First-principles data

Zr2SnSe6 (P-3m1); HSE06+D3(BJ); calculated E_gap 0.68 eV
Nb2TaMo3 (Cmm2, no. 35); optB88-vdW; calculated E_gap 0.00 eV
CsCl-type CaTe; GW (G₀W₀@HSE06); calculated E_gap 0.92 eV [lab value: CaTe (Fm-3m): optical gap 4.1 eV]
NiAs-type MgSe, -1.5% biaxial strain in the (0001) plane; r2SCAN; calculated E_gap 3.02 eV [lab value: unstrained MgSe (zinc blende, F-43m): band gap 4.05 eV (300 K)]
Li3Fe2(AsO4)3 (P21/c); HSE06; calculated E_gap 4.02 eV
SrPtBr6 (C2/c, no. 15); HSE06; calculated E_gap 2.36 eV
Fe2GeO4 (Fd-3m, no. 227); HSE06; calculated E_gap 2.17 eV [lab value: optical gap 2.3 eV (spinel, single crystal, approximate, optical absorption edge)]
In4SiS3 (Pmmm, no. 47); r2SCAN; calculated E_gap 0.00 eV
SrRh2P2 (P3221); PBE0-1/3; calculated E_gap 1.27 eV
SrBiGaTiO6 (Pm, no. 6); HSE06; calculated E_gap 4.10 eV
Rb2ThBr2I4 (C2/m), on the lattice of Cs2ThBr2I4; DD-r²SCANH+SOC; calculated E_gap 5.42 eV
BeTaBO5 (P2_1/c, no. 14); HSE06; calculated E_gap 5.04 eV
LiNiPdO4 (Imma, no. 74); r²SCAN+U; calculated E_gap 0.45 eV
B4P2AsSb (Amm2, no. 38), at 2.5 GPa; M11-L; calculated E_gap 0.85 eV
NiAgSn2 (P-3m1); r²SCAN+rVV10; calculated E_gap 0.00 eV
Sc2Ge3Br12 (P-31m), start: r²SCAN; GW (G₀W₀@r²SCAN); calculated E_gap 3.85 eV
Cs2TlNi2F7 (I4/mmm); r²SCAN+U; calculated E_gap 4.06 eV
CdTe (P4_2/mnm, no. 136); LDA; calculated E_gap 0.88 eV [lab value: CdTe (phase not stated): band gap 1.44 eV (298 K, one of two polymorphs)]
C9H8N2O6 (P-1); HSE06; calculated E_gap 2.99 eV
Ba3Al2Si3 (Cmcm, no. 63); vdW-DF3-opt2; calculated E_gap 0.00 eV
ScCr2Ga4 (I4/mmm); r2SCAN; calculated E_gap 0.00 eV
CsKNa2Te2 (P4mm); PBEsol; calculated E_gap 1.88 eV
AgCu2PSe4 (P-42m, no. 111); PBEsol (remark: doubtful: the gap is so narrow that the bands may be crossed or inverted); calculated E_gap 0.12 eV
RbSi2N2I3 (Pmmn, no. 59); HSE03; calculated E_gap 0.00 eV
GeO2 (I4/m, no. 87); HSE06; calculated E_gap 4.45 eV [lab value: GeO2 (rutile, P42/mnm): band gap 4.68 eV]
Li5AgH4At2 (C222, no. 21); optB86b-vdW; calculated E_gap 1.79 eV
La2Ru2Ga2C, (100)-oriented slab, about 13 Å thick (on the ordered crystal's own axes); HSE06; calculated E_gap 0.00 eV
Lu3ScB8 (P6/mmm, no. 191), +1% biaxial strain in the (11-20) plane; HSE06; calculated E_gap 0.00 eV
ScAlN2 (C2/m, no. 12); HSE06; calculated E_gap 2.66 eV
YAsO3 (R-3, no. 148); HSE06; calculated E_gap 5.63 eV
RhCu (P4/nmm, no. 129); HSE06; calculated E_gap 0.00 eV
VPd6In (P4/mmm, no. 123), at 2.5 GPa; PBEsol; calculated E_gap 0.00 eV